First-principles data

ScMnNa<sub>2</sub>S<sub>4</sub> in P2/m | r²SCAN | V/N 19 A^3/atom
MgSrCaFeO6 in F-43m | PBEsol | net magnetization 0.4 μB/atom
CuAcLaO<sub>4</sub> in I4mm | r2SCAN shifted to the HSE06 gap | n(0) 2.18 | ion-clamped dielectric constant 4.75 | index of refraction at 589 nm 2.27 | birefringence Δn at long wavelengths 0.221 | birefringence (λ = 589 nm) 0.308 | Abbe's number 15
NaAuI<sub>4</sub>O<sub>12</sub> in P1 | HSE06 | theoretical minimum direct energy gap 3.63 eV | theoretical band gap in the presence of spin-orbit coupling 3.62 eV | theoretical lowest direct bandgap including spin-orbit interaction 3.66 eV [measured: band gap 2.6 eV]
RuIrPdPt in P4mm, (101) surface, ending in half a plane of Ru over Pt and, on the other side, ending in half a plane of Ru over Ir | r²SCAN | averaged surface energy E<sub>surf</sub> 2.47 J/m^2 | mean tensile surface stress averaged over in-plane directions 3.2 N/m
Al<sub>3</sub>CuO<sub>6</sub> in Pna2<sub>1</sub> | r²SCAN | enthalpy of formation -2.6 eV/atom
Ga<sub>2</sub>Mo<sub>2</sub>C in P6<sub>3</sub>/mmc | r²SCAN | shear modulus of elasticity 94 GPa | E 237 GPa
Hf<sub>4</sub>Ba<sub>5</sub>O<sub>13</sub> in I4/mmm, uniaxial strain ∥ [001]: -1% | r²SCAN | cell parameter a 4.171 Å | unit-cell parameter c 38.05 Å | crystallographic density D<sub>x</sub> 8.071 g/cm³ | mean nearest-neighbour (NN) spacing 2.238 Å | shortest Hf–X distance (X in the first shell) 2.057 Å | distance from hafnium to the furthest atom in its first coordination sphere 2.089 Å
orthorhombic indium molybdate | r²SCAN (remark: has imaginary modes; without LO-TO splitting) | highest phonon wavenumber at q = 0 (without LO–TO splitting) 1008 1/cm
GaPdZnO<sub>4</sub> in C2/m | r²SCAN | DOS(E<sub>F</sub>) 0.034 per eV per atom
calcium stannate in Pnma | rVV10 | V/N 13 A^3/atom [measured: volume 12.42 Å³/atom (diffraction)]
La<sub>4</sub>N<sub>2</sub>Te<sub>3</sub> in C2/m | HSE06 | theoretical minimum direct energy gap 1.85 eV | theoretical band gap in the presence of spin-orbit coupling 1.25 eV | theoretical lowest direct bandgap including spin-orbit interaction 1.71 eV
NbGe in P2<sub>1</sub>3 | r²SCAN | enthalpy of formation -0.4 eV/atom
Al2Si2O7 in C2/c | HSE06 | theoretical minimum direct energy gap 7.17 eV | crystallographic density D<sub>x</sub> 3.18 g/cm³ | energy relative to competing phases 19 meV/atom [measured: Al2Si2O7 (metakaolinite): density 2.6 g/cm³ (298 K)]
MnCaBa<sub>2</sub>Se<sub>4</sub> in P4/mmm | r²SCAN | maximum local moment m<sub>max</sub> 4.37 μ_B | μ<sub>0M</sub> 0.00 T | ferromagnetic stabilization energy relative to the lowest competing magnetic order -14 meV per magnetic atom
Sn<sub>2</sub>Au<sub>8</sub>Cu in Immm | r²SCAN | average net Bader charge per Cu atom 0.41 e | average net Bader charge per Au atom -0.26 e | average net Bader charge per Sn atom 0.85 e
87R-silicon carbide, (0001) biaxial strain, ε = +2.4% | r2SCAN+D4 | V/N 11 A^3/atom [measured: unstrained SiC (R3m): volume 10.34 Å³/atom (diffraction)]
In<sub>2</sub>Ag<sub>2</sub>Se<sub>3</sub>S(001) surface in C2, terminated by Se over In and, on the other side, terminated by Ag over Se | r2SCAN+rVV10 | averaged surface energy E<sub>surf</sub> 0.49 J/m^2 | mean tensile surface stress averaged over in-plane directions 0.1 N/m
CaAgNa<sub>2</sub>F<sub>6</sub> in P1 | r²SCAN | enthalpy of formation -2.8 eV/atom
IrCo<sub>3</sub> in Pmmn | r²SCAN | K<sub>0</sub> 243 GPa
Ag2(HF)2(HF2)F2 in C2/c | r²SCAN | electric field gradient (EFG) V<sub>zz</sub> at silver nuclei -8.03 ×10²¹ V/m² | electric field gradient asymmetry η at the silver nucleus 0.66
Cs<sub>3</sub>B<sub>13</sub>H<sub>16</sub> in P23 | r²SCAN | 5p-projected electron count per Cs site in the occupied bands 6.0 | Cs 5p-band center vs. VBM (occupied states) -6.57 eV | 2p-projected electron count per B site in the occupied bands 2.5 | B 2p-band center vs. VBM (occupied states) -1.88 eV | 1s-projected electron count per H site in the occupied bands 1.0 | H 1s-band center vs. VBM (occupied states) -2.23 eV
KAsP<sub>2</sub>S<sub>6</sub> in P2<sub>1</sub> | r2SCAN+SOC | spin splitting ΔE<sub>VB</sub> 4 meV | VB spin-splitting coefficient α 0.08 eV Å | SOC-induced conduction-band spin splitting 3 meV | CB spin-splitting coefficient α 0.08 eV Å
HfSnO4 in Pmmm | HSE06 | theoretical minimum direct energy gap 3.02 eV | theoretical band gap in the presence of spin-orbit coupling 3.02 eV
RhNbGe in F-43m, Sb-for-Ge substitution, Δμ at the growth limit of lowest defect ΔH<sub>f</sub> | r2SCAN with HSE06 band edges (remark: further charges may be stable) | defect formation energy ΔH<sub>D</sub>,q (q = +1, E<sub>F</sub> = E<sub>V</sub>) -0.74 eV | defect formation energy ΔH<sub>D</sub>,q (q = 0, E<sub>F</sub> = E<sub>V</sub>) 0.59 eV
In4Sn3O12 in P1 | r²SCAN | C<sub>11</sub> 271 GPa | C<sub>12</sub> 153 GPa | C<sub>13</sub> 149 GPa | C<sub>22</sub> 259 GPa | C<sub>23</sub> 126 GPa | C<sub>33</sub> 251 GPa
Mg3Rh5Si2 in P4/mbm | r²SCAN | interband imaginary permittivity ε″ at 0.5 eV 79 | interband imaginary permittivity ε″ at 0.75 eV 43 | interband imaginary permittivity ε″ at 1 eV 28 | interband imaginary permittivity ε″ at 1.25 eV 22 | interband imaginary permittivity ε″ at 1.5 eV 20 | interband imaginary permittivity ε″ at 2 eV 16
CuRb<sub>2</sub>AsO<sub>4</sub> in P2<sub>1</sub>/m | r²SCAN | electric field gradient (EFG) V<sub>zz</sub> at copper nuclei -9.40 ×10²¹ V/m² | electric field gradient asymmetry η at the copper nucleus 0.43 | magnitude of C<sub>Q</sub>(Cu) 50.0 MHz | maximum copper nuclear quadrupole resonance (NQR) frequency 25.8 MHz | electric field gradient (EFG) V<sub>zz</sub> at arsenic nuclei -6.78 ×10²¹ V/m² | electric field gradient asymmetry η at the arsenic nucleus 0.81
C<sub>26</sub>H<sub>30</sub>O<sub>10</sub> in P-1 | r2SCAN+rVV10 | E<sub>hull</sub> 216 meV/atom | cohesive energy 4.85 eV/atom | crystallographic density D<sub>x</sub> 1.48 g/cm³
low quartz (silica), K interstitial next to a S-for-O substitution | HSE06 (remark: the host may rearrange around S_O–K_i(0)) | binding energy (neutral pair from neutral constituents, > 0 is attractive) 0.39 eV
IrZr<sub>3</sub>S in Cmcm | r²SCAN | V/N 20 A^3/atom
ZnTe in P42/mnm | HSE06 | theoretical E<sub>g</sub> 2.4 eV [measured: ZnTe (cubic, F-43m): band gap 2.26 eV (300 K)]